crystal, symmetry, case, method, remark, γ [mJ/(mol K²)], experiment
monoclinic Fe2Mg2Ge2N, C2/m, +1% biaxial strain in the (010) plane, PBEsol+DMFT, -, 13.377, -
C16 NiZr2, -, -, PBEsol+DMFT, -, 7.812, Sommerfeld coefficient 14.55 mJ/(mol K²) (CuAl2 type)
orthorhombic perovskite MoSrO3, Imma, -0.75% uniaxial strain along [001], PBEsol+DMFT, -, 6.115, "MoSrO3 (Imma): Sommerfeld coefficient 7.9 mJ/(mol K²) (roughly, from the heat capacity, on single crystals)"
orthorhombic calcium ruthenium oxide Ca2RuO4, Cmce, at 16 GPa, PBEsol+DMFT, -, 46.802, -
tetragonal scandium iron silicide ScFeSi, I4/mmm, -, PBEsol+DMFT, -, 5.787, -
Ti3Zn2Cd, Cmmm, on the lattice of Ti3Zn2Ga, PBEsol+DMFT, -, 25.464, -
orthorhombic Cu2Cr4CN, Pmm2, -, PBEsol+DMFT, -, 23.008, -
NiAgIn2, Imm2, "(010) surface, 4.3 Å film", PBEsol+DMFT, "doubtful: the cells may differ in a second way, such as a distortion that only some of them made, so their differences needn't come from the stated change", 9.476, -
hexagonal Co5Ni intermetallic, P-62m, -, PBEsol+DMFT, -, 97.98, -
rhombohedral VSeS, R-3m, on the lattice of TaSeS, PBEsol+DMFT, -, 16.938, -
VW3Se8, Pmm2, -0.5% biaxial strain in the (010) plane, PBEsol+DMFT, -, 8.59, -
Mo2STe3, P3m1, -, PBEsol+DMFT, -, 1.272, -
tetragonal calcium iron antimonide CaFeSb2, P4/nmm, at 2 GPa, PBEsol+DMFT, -, 11.072, -
tetragonal MnCo intermetallic, P4/mmm, -, PBEsol+DMFT, not the ground state, 18.120, -
Ti3W2Zn intermetallic, -, "(110) surface slab, about 9 Å thick, with Hf for the outermost Ti", PBEsol+DMFT, -, 13.980, -
rhombohedral vanadium titanium telluride VTi3Te8, R-3m, -, PBEsol+DMFT, -, 31.66, -